Formation energy, by material and method

### PdBr2 (Pnnm)
| source | value | notes |
|---|---|---|
| r²SCAN | -0.406 eV/atom | calculated |
| HSE06+D3 | -0.408 eV/atom | calculated |
| r2SCAN+rVV10 | -0.371 eV/atom | calculated |
| lab | -104 kJ/mol, or -0.359 eV/atom | formation enthalpy, PdCl2 type |

### CrB-type BaPb (Cmcm)
| source | value | notes |
|---|---|---|
| LDA | -0.663 eV/atom | calculated |
| AM05 | -0.665 eV/atom | calculated |
| PBEsol | -0.637 eV/atom | calculated |
| lab | -36 kcal/mol, or -0.781 eV/atom | formation enthalpy, 298 K |

### Ta3N5 (Cmcm)
| source | value | notes |
|---|---|---|
| PBE0 | -1.164 eV/atom | calculated |
| LDA | -1.346 eV/atom | calculated |
| r²SCAN | -1.274 eV/atom | calculated |
| SCAN | -1.212 eV/atom | calculated |
| HSE06 | -1.149 eV/atom | calculated |
| the RPA on formation and cohesion (on r2SCAN's orbitals) | -1.06 eV/atom | calculated |
| RPBE | -0.891 eV/atom | calculated |
| PBEsol | -1.155 eV/atom | calculated |
| lab | -849.8 kJ/mol, or -1.101 eV/atom | formation enthalpy, powder, high-temperature oxide melt drop solution calorimetry |

### fersmite (CaNb2O6)
| source | value | notes |
|---|---|---|
| MACE-MPA-0 (a learned potential that was trained on PBE), at its own relaxed structure and not DFT's | -2.718 eV/atom | calculated |
| HSE06 | -2.966 eV/atom | calculated |
| LDA | -3.203 eV/atom | calculated |
| vdW-DF3-opt2 | -3.081 eV/atom | calculated |
| PBEsol | -2.937 eV/atom | calculated |
| revPBE | -2.721 eV/atom | calculated |
| PBE0 | -2.99 eV/atom | calculated |
| PET-MAD (a learned potential that was trained on r2SCAN), at its own relaxed structure and not DFT's | -3.127 eV/atom | calculated |
| lab | -2664 kJ/mol, or -3.068 eV/atom | formation enthalpy, powder, 298.15 K |
| lab | -2675.2 kJ/mol, or -3.0807 eV/atom | formation enthalpy, 298 K |

### zinc-blende CuCl (F-43m)
| source | value | notes |
|---|---|---|
| PET-MAD-S 1.6+D3(BJ) (machine-learned potential) | -0.548 eV/atom | calculated |
| vdW-DF-cx | -0.459 eV/atom | calculated |
| PBE | -0.409 eV/atom | calculated |
| r²SCAN | -0.554 eV/atom | calculated |
| PET-OMAD-S+D3(BJ) (machine-learned potential) | -0.377 eV/atom | calculated |
| HSE06 | -0.653 eV/atom | calculated |
| r2SCAN0 | -0.782 eV/atom | calculated |
| PBE0 | -0.659 eV/atom | calculated |
| lab | -137.2 kJ/mol, or -0.711 eV/atom | formation enthalpy |
| lab | -134.7 kJ/mol, or -0.698 eV/atom | formation enthalpy, zincblende, 298 K |

### ZrCo2 (Fd-3m)
| source | value | notes |
|---|---|---|
| PBEsol | -0.366 eV/atom | calculated |
| MACE-MPA-0 (machine-learned potential) | -0.312 eV/atom | calculated |
| lab | -107 kJ/mol, or -0.371 eV/atom | formation enthalpy, 298 K, direct synthesis calorimetry |

### La2W3O12 (C2/c)
| source | value | notes |
|---|---|---|
| PBEsol | -2.702 eV/atom | calculated |
| HSE06 | -2.692 eV/atom | calculated |
| r²SCAN | -2.867 eV/atom | calculated |
| r2SCAN+rVV10 | -2.888 eV/atom | calculated |
| r2SCAN+U | -2.806 eV/atom | calculated |
| lab | -4540 kJ/mol, or -2.768 eV/atom | formation enthalpy |

### YbSi (Cmcm)
| source | value | notes |
|---|---|---|
| PBEsol | -0.626 eV/atom | calculated |
| r²SCAN | -0.693 eV/atom | calculated |
| PET-OMat-S (machine-learned potential) | -0.817 eV/atom | calculated |
| lab | -102.2 kJ/mol, or -0.5296 eV/atom | formation enthalpy, 298 K, Knudsen effusion mass spectrometry and weight loss |